First-principles data

When electron carriers in Cd3Mg2Se5 in I-4m2 is calculated with r²SCAN + SOC, the Seebeck coefficient at 300 K (doping 1e+18 per cm³) is -261 μV/K, the Seebeck coefficient at 300 K (doping 1e+19 per cm³) is -98 μV/K and the Seebeck coefficient at 300 K (doping 1e+20 per cm³) is -26 μV/K. We ran r²SCAN+rVV10 with HSE06 band edges on the cubic GaAs(100)/cubic ZnSe(100) heterojunction, coincidence cell 2 and found that its valence offset (film less substrate) is 0.61 eV. In the lab, the interface of GaAs with ZnSe shows a valence band offset of 1 eV (in size, film, (001) face, Ga-rich interface, Ga/As XPS intensity ratio 1.5). We ran r²SCAN+rVV10 on amorphous In2O3 (remark: a learned potential made the glass; this method failed its lab check; its conductivities tend to be low) and found that its Allen-Feldman thermal conductivity at 300 K is 0.802 W/(m K) and its thermal diffusivity at 300 K is 0.326 mm²/s. We ran r2SCAN on Sr2GeO4 in Fddd (temp. 600 K) and found that its lattice thermal conductivity within one 100 nm grain (a) is 2.0 W/(m K), its lattice thermal conductivity within one 100 nm grain (b) is 2.3 W/(m K) and its lattice thermal conductivity within one 100 nm grain (c) is 2.1 W/(m K). When a magnesium-site vacancy in Zn2HgMgS4 in I-42m is calculated with HSE06, the transition level above valence band (+2/0) is 0.84 eV, the transition level below conduction band (+2/0) is 1.84 eV, the transition level above valence band (0/-2) is 1.31 eV and the transition level below conduction band (0/-2) is 1.37 eV. We ran PBEsol on MnPtCu2 in I4/mmm (+1.5% uniaxial strain along [110]) and found that its lowest optical phonon at the zone centre (negative if imaginary) is 155.1 cm⁻¹. We ran r²SCAN+rVV10 on Bi2S3 in R-3m (temp. 300 K) and found that its lattice thermal conductivity (a) is 3.6 W/(m K), its lattice thermal conductivity (b) is 3.6 W/(m K) and its lattice thermal conductivity (c) is 1.1 W/(m K). When Bi2S3 (Pnma) is measured, the thermal conductivity is 0.92 W/(m K) (polycrystal, 323 K, undoped, spark plasma sintered, total) and the thermal conductivity is 0.87 W/(m K) (polycrystal, 295 K). When Tl2RuCl6 in I4/mmm is calculated with r²SCAN+rVV10, the bulk modulus is 25 GPa.